First-principles data

r²SCAN predicts that Mn2NiPt in Pmmm has a largest atomic moment of 3.81 μB, a magnetisation of 0.00 T, a size of the spin polarisation at Fermi level of 0.0 % and a lead of parallel spins over the best other order of -90 meV per magnetic atom.
r²SCAN gives Mg2ZnNi3O6 in C2/m a largest atomic moment of 1.61 μB, a magnetisation of 0.21 T and a lead of parallel spins over the best other order of -122 meV per magnetic atom.
r2SCAN+rVV10 predicts that MnO(OH)2 in Cm has a largest atomic moment of 2.39 μB, a magnetisation of 0.00 T and a lead of parallel spins over the best other order of -9 meV per magnetic atom.
r²SCAN gives Ba2Ir3Cd in R-3m a largest atomic moment of 0.22 μB, a magnetisation of 0.00 T, a size of the spin polarisation at Fermi level of 0.0 % and a lead of parallel spins over the best other order of -1 meV per magnetic atom.
r²SCAN gives Sm2RhSi2 in C2/m (remark: 4f moments left out) a largest atomic moment of 0.17 μB, a magnetisation of 0.07 T and a size of the spin polarisation at Fermi level of 23 %.
r²SCAN predicts that Bi2CuMnO6 in P1 has a largest atomic moment of 2.43 μB and a magnetisation of 0.19 T.
PBE gives Sc2FeRh5B2 in P4/mbm a largest atomic moment of 3.19 μB, a magnetisation of 0.37 T, a size of the spin polarisation at Fermi level of 9 % and a lead of parallel spins over the best other order of 24 meV per magnetic atom. When it is measured, the saturation moment per atom is 0.33 μB (ordered Ti3Co5B2 type, maximum measured value).
r²SCAN predicts that TiBrCl in C2/m has a largest atomic moment of 1.23 μB and a magnetisation of 0.00 T.
PBE predicts that CrSeI in F-43m has a largest atomic moment of 2.89 μB, a magnetisation of 0.41 T and a lead of parallel spins over the best other order of 3 meV per magnetic atom.
r²SCAN predicts that KMnAs in P4/nmm has a largest atomic moment of 4.09 μB, a magnetisation of 0.00 T and a lead of parallel spins over the best other order of -370 meV per magnetic atom. When it is measured, the ordered moment is 4.03 μB (powder, for Mn, 14 K, neutron diffraction).
r2SCAN+U gives Fe3V3O10 in P-1 a largest atomic moment of 3.94 μB, a magnetisation of 0.07 T and a lead of parallel spins over the best other order of -106 meV per magnetic atom.
r²SCAN predicts that TaMn2 Laves phase has a largest atomic moment of 2.76 μB, a magnetisation of 0.00 T, a size of the spin polarisation at Fermi level of 0.0 % and a lead of parallel spins over the best other order of -90 meV per magnetic atom.